Calculated properties

orthorhombic lanthanum vanadate [Pban]
functional: PBEsol
remark: doubtful: differences from other cells or methods may come from unequal k-meshes, smearings or other settings
mean linear thermal expansion coefficient at 300 K: 7.816 10⁻⁶/K
mean Grüneisen parameter at 300 K: 1.272
expt.: LaVO4 (P21/c): linear thermal expansion coefficient = 9.74 10⁻⁶/K (303 to 1173 K, high-temperature powder XRD)